Crystal	Space group	Case	Functional	Result	measured
RbBa2Ta3O10	#107	-	HSE	calculated least direct gap 2.89 eV	-
CaSnSe2	#166	-	HSE	calculated least direct gap 1.44 eV	-
K2FeVS4	#93	-	HSE	calculated least direct gap 2.15 eV; density 2.56 g/cm³	-
Ra2FeRuO6	R-3m	-	r2SCAN+U	calculated least direct gap 1.25 eV	-
GaGe2As	R3m	-	HSE	calculated least direct gap 1.11 eV	-
delafossite AgInO2	R-3m	-	HSE	calculated least direct gap 2.56 eV	smallest direct gap 3.0 eV (3-layer polytype, powder, diffuse reflectance)
LiSrSeF	#129	-	HSE	calculated least direct gap 4.10 eV; density 4.18 g/cm³; energy above competing phases 42 meV/atom	-
Co2O2(SO4)·3H2O	P1	no spin	r2SCAN+rVV10	calculated least direct gap 2.29 eV	-
SrLaF5	#123	-	r2SCANh	calculated least direct gap 7.11 eV; density 5.56 g/cm³; energy above competing phases 100 meV/atom	-
BaSr2Cl6	#164	-	HSE	calculated least direct gap 6.76 eV	-
BaAlO(BO3)	#143	-	GGA-PBEsol	calculated least direct gap 4.49 eV	-
NaLaS2	R-3m	-	HSE	calculated least direct gap 3.82 eV	-
half-Heusler ScNiSb	-	-	GGA-PBE	calculated least direct gap 1.20 eV	-
CrSiP2N6	#15	-	r²SCAN	calculated least direct gap 0.37 eV	-
chalcopyrite CdSnP2	I-42d	-	HSE	calculated least direct gap 1.20 eV	band gap 1.17 eV (chalcopyrite)
TlAuBr3	#139	-	HSEsol	calculated least direct gap 0.75 eV; calculated band gap with spin-orbit coupling 0.69 eV; density 6.79 g/cm³; energy above competing phases 39 meV/atom	-
Tl2CdTe4	I-42d	-	HSE	calculated least direct gap 0.34 eV	-
KGdTe2	#166	-	r2SCAN+rVV10	calculated least direct gap 1.61 eV	-
MgFeO3	#146	-	r²SCAN	calculated least direct gap 0.42 eV	-
Al6C3N2	#166	-	HSE	calculated least direct gap 1.31 eV; density 3.05 g/cm³	density 3.076 g/cm³ (X-ray density, X-ray diffraction)
KAgCu2Cl4	#23	-	r2SCAN+rVV10	calculated least direct gap 2.72 eV	-
Ba2PdTiO6	#225	-	HSE	calculated least direct gap 2.18 eV; density 6.92 g/cm³; energy above competing phases 49 meV/atom	-
KBiThS4	#26	-	r2SCAN+rVV10	calculated least direct gap 2.56 eV	-
Mn3WO6	#146	-	r2SCAN+U+rVV10	calculated least direct gap 2.16 eV	-